Simulation summary

Compound & Symmetry & Case & Functional & Remark & Result & lab value \\
\hline
Cu2MgS4Sb & I-42m & - & r²SCAN & - & energy above hull 121 meV/atom; cohesive energy 3.53 eV/atom; states at Fermi level 0.43 per eV per atom; unenhanced Sommerfeld coefficient 8.00 mJ/(mol K²); density 3.91 g/cm³; formation energy with spin-orbit coupling -0.547 eV/atom & - \\
V2Ni3 & Cmcm & (001) surface, 8.2 Å film & PBEsol+DMFT & - & electronic heat capacity coefficient γ 35.695 mJ/(mol K²) & - \\
CuInSe2 & P-4m2 & - & PBEsol & - & lowest optical phonon at the zone centre (negative if imaginary) 49.93 cm⁻¹; mean linear thermal expansion coefficient at 300 K 6.940 10⁻⁶/K; mean Grüneisen parameter at 300 K 0.802; heat capacity at constant pressure at 300 K 96.00 J/(mol K); entropy at 298.15 K 158.40 J/(mol K) & CuInSe2 (I-42d): standard entropy 158.2 J/(mol K) (298.15 K, adiabatic calorimetry); CuInSe2 (chalcopyrite, I-42d): linear thermal expansion coefficient 6.6 10⁻⁶/K (300 K) \\
CrF6Li3 & R3 & - & harmonic phonons (r2SCAN+U, with PBEsol+U's Born charges) & - & ratio of the lowest phonon gap's upper edge to its lower (1 if there is no gap) by r2SCAN+U 1; zero-point energy by r2SCAN+U 60.6 meV per atom; vibrational entropy at 298 K by r2SCAN+U 192 J/(mol K); harmonic heat capacity at 298 K by r2SCAN+U 200 J/(mol K) & - \\
CCoFe2Sc & P4/mmm & - & PBEsol+DMFT & - & electronic heat capacity coefficient γ 30.875 mJ/(mol K²) & - \\
Al9Rh3Sc2 & C2/c & - & r²SCAN & - & energy above hull 0.0 meV/atom; cohesive energy 4.91 eV/atom; states at Fermi level 0.34 per eV per atom; unenhanced Sommerfeld coefficient 11.2 mJ/(mol K²); density 4.82 g/cm³ & - \\
B3F3Li2O4 & P2_12_12_1 & - & r²SCAN & - & isochoric heat capacity (50 K) 29 J/(mol K); isochoric heat capacity (100 K) 64 J/(mol K); isochoric heat capacity (200 K) 127 J/(mol K); isochoric heat capacity (298 K) 174 J/(mol K); isochoric heat capacity (600 K) 247 J/(mol K); isochoric heat capacity (1000 K) 277 J/(mol K) & - \\
Cr2H3Li2O16P4 & P1 & - & r2SCAN+U & - & energy above hull 31 meV/atom; states at Fermi level 0.14 per eV per atom; unenhanced Sommerfeld coefficient 9.2 mJ/(mol K²); density 3.05 g/cm³ & - \\
amorphous Si0.55Zr0.25Ti0.2Ox & - & - & r2SCAN+rVV10 & a learned potential made the glass & vibrational entropy at 300 K 1.92 k_B per atom; zero-point energy 89.7 meV/atom & - \\
Cr3InTe8V & R3m & - & r2SCAN+rVV10 & - & energy above hull 33 meV/atom; cohesive energy 3.42 eV/atom; states at Fermi level 0.18 per eV per atom; unenhanced Sommerfeld coefficient 5.6 mJ/(mol K²); density 6.12 g/cm³; formation energy with spin-orbit coupling -0.433 eV/atom & - \\
Al2GeTe & I-42d & - & a learned potential, harmonic, at constant volume, without any electrons' part, on a structure that the potential relaxed and DFT didn't & - & harmonic heat capacity at 298 K by a learned potential 90.0 J/(mol K) & - \\
Hf2TaPt9 & P4/mmm & - & r²SCAN & - & energy above hull 76 meV/atom; cohesive energy 6.93 eV/atom; states at Fermi level 0.54 per eV per atom; unenhanced Sommerfeld coefficient 15.4 mJ/(mol K²); density 19.91 g/cm³; formation energy with spin-orbit coupling -0.927 eV/atom & - \\
MoNb5 & Cmmm & (010) surface, 13.7 Å thick film & PBEsol+DMFT & - & electronic heat capacity coefficient γ 16.962 mJ/(mol K²) & - \\
C2N3Ta2V3 & P3m1 & - & PBEsol+DMFT & - & electronic heat capacity coefficient γ 16.09 mJ/(mol K²) & - \\
amorphous Si0.54Na0.3B0.16O1.47 & - & - & r2SCAN+rVV10 & a learned potential made the glass & vibrational entropy at 300 K 2.01 k_B per atom; zero-point energy 97.5 meV/atom & - \\
Cd4O5Zn & I4 & - & r²SCAN & - & vibrational entropy (50 K) 24 J/(mol K); vibrational entropy (100 K) 84 J/(mol K); vibrational entropy (200 K) 195 J/(mol K); vibrational entropy (298 K) 278 J/(mol K); vibrational entropy (600 K) 441 J/(mol K); vibrational entropy (1000 K) 566 J/(mol K) & - \\
BrCl7Pu3 & P3m1 & - & r2SCAN+rVV10 & - & energy above hull 126 meV/atom; cohesive energy 4.29 eV/atom; states at Fermi level 0.92 per eV per atom; unenhanced Sommerfeld coefficient 23.8 mJ/(mol K²); density 4.84 g/cm³; formation energy with spin-orbit coupling -2.264 eV/atom & - \\
AgRh3Zr8 & P4/mmm & - & r²SCAN & - & energy above hull 0.0 meV/atom; cohesive energy 5.86 eV/atom; states at Fermi level 0.65 per eV per atom; unenhanced Sommerfeld coefficient 18.4 mJ/(mol K²); density 8.01 g/cm³ & - \\
HfLa3Sb5 & P6_3/mcm & - & r2SCAN+rVV10 & - & isochoric heat capacity (50 K) 110.7 J/(mol K); isochoric heat capacity (100 K) 182.7 J/(mol K); isochoric heat capacity (200 K) 212.4 J/(mol K); isochoric heat capacity (298 K) 218.7 J/(mol K); isochoric heat capacity (600 K) 223.2 J/(mol K); isochoric heat capacity (1000 K) 224.1 J/(mol K) & - \\
BaGe2IrRu & I-4m2 & - & PBEsol+DMFT & - & electronic heat capacity coefficient γ 4.735 mJ/(mol K²) & - \\
BO3Sc & R-3c & - & a learned potential, quasi-harmonic to first order, at constant pressure, without any electrons' part, on a structure that the potential relaxed and DFT didn't & - & heat capacity at constant pressure at 300 K by a learned potential 77.5 J/(mol K) & - \\
amorphous Sb15Se75Te10 & - & - & r2SCAN+rVV10 & a learned potential made the glass & vibrational entropy at 300 K 5.51 k_B per atom; zero-point energy 22.1 meV/atom & - \\
In2PSb & I-42d & - & r2SCAN, quasi-harmonic to first order, at constant pressure, with the electrons' part, if any & - & heat capacity at constant pressure at 300 K by r2SCAN 94.0 J/(mol K) & - \\
cotunnite HfO2 & - & - & r²SCAN & - & vibrational entropy (50 K) 3.6 J/(mol K); vibrational entropy (100 K) 13.8 J/(mol K); vibrational entropy (200 K) 36.0 J/(mol K); vibrational entropy (298 K) 55.8 J/(mol K); vibrational entropy (600 K) 99.9 J/(mol K); vibrational entropy (1000 K) 136.2 J/(mol K) & HfO2 (phase not stated): standard entropy 14.18 cal/(mol K) (298 K) \\